wurtzite CdS (P63mc), S vacancy, in the growth that favours it most by r²SCAN+rVV10 with HSE06 band edges (remark: further charges may be stable) → E_f(q = +2, E_F = E_VBM) -0.87 eV, E_f(q = +1, E_F = E_VBM) 0.71 eV, E_f(q = 0, E_F = E_VBM) 1.24 eV
LiCd2CrF8 (Cmmm) by r²SCAN+U → shortest Li–F bond length 1.89 angstrom, shortest Cr–F bond length 1.92 angstrom, shortest Cd–F bond length 2.19 angstrom
ErPd2Si2 (I4/mmm) by DFT (r2SCAN) → V/N 16.7 Å3/atom [lab value: volume 16.34 Å³/atom (diffraction)]
Ca2LaInN (P4/mmm) by r²SCAN+rVV10 → Bader partial charge averaged over Ca sites 1.33 e, Bader partial charge averaged over La sites 1.39 e, Bader partial charge averaged over In sites -2.09 e, Bader partial charge averaged over N sites -1.96 e
I-42d CuAlTe2(001) on F-43m ZnTe(100), fit 2 by r²SCAN+rVV10 → W_sep 1.69 J/m², d_min across the interface 2.57 angstrom, interface dipole energy -0.04 eV
Zr32IrTe31 (Cm) by DFT (r2SCAN) → density 7.42 g/cm³, E_hull (compound itself excluded from the hull) 55 meV/atom, cohesive energy 5.04 eV atom⁻¹, DOS at the Fermi level 0.36 per eV per atom
Y2Ru2Si2C (C2/m) by DFT (r2SCAN) → calculated VBM–CBM gap 0.00 eV
TiFe4Si3 (P4/mmm) by hybrid DFT (HSE06) → calculated lowest direct bandgap 1.12 eV, calculated band gap including spin-orbit coupling 1.09 eV, calculated lowest direct bandgap including spin-orbit interaction 1.09 eV